Strontium (Sr)'s first ionization energy is 5.69 eV. Niobium (Nb) has a first ionization energy of 6.76 eV. In the gas phase, hafnium (Hf) has a first ionization energy of 6.83 eV as a free atom. The first ionization energy of iodine (I) is 10.45 eV.